{"compound": "Hg2GeTe4", "space_group": "Pc", "method": "QSGW", "least direct gap by QSGW [eV]": 1.07, "measured": "Hg2GeTe4 (I-4): band gap = 0.4 eV (polycrystal, Goldsmid-Sharp estimate from the measured Seebeck maximum)"}